Computed values

Ge3Te4 (C2/m) by r2SCAN+rVV10 -> electrons per atom (filled shells, Ge 4s) 1.7, band centre from the Fermi level (filled shells, Ge 4s) -7.78 eV, electrons per atom (filled shells, Ge 4p) 2.3, electrons per atom (filled shells, Te 5s) 1.8, band centre from the Fermi level (filled shells, Te 5s) -11.10 eV, electrons per atom (filled shells, Te 5p) 4.1
NbS3 (P21/c), missing niobium atom, site 4e at 0.35 0.64 0.32, in the growth that favours it most by r2SCAN+rVV10 with HSE06 band edges (remark: further charges may be stable) -> formation energy with Fermi level at valence band top (charge 0) 0.81 eV
NaCl-type InTe by r²SCAN -> lattice constant a 6.229 Å, density 6.662 g/cm³, mean distance to the nearest neighbour 3.114 Å, shortest distance from Te to its first shell of neighbours 3.114 Å, longest distance from Te to its first shell of neighbours 3.114 Å [observed: a = 6.18 Å (cubic rocksalt, 300 K, powder X-ray diffraction); InTe (tetragonal, I4/mcm): density = 6.29 g/cm³]
Zr3AlC2 MAX phase (P63/mmc) by r²SCAN -> permittivity at 633 nm (ε1) 5.0, permittivity at 633 nm (ε2) 16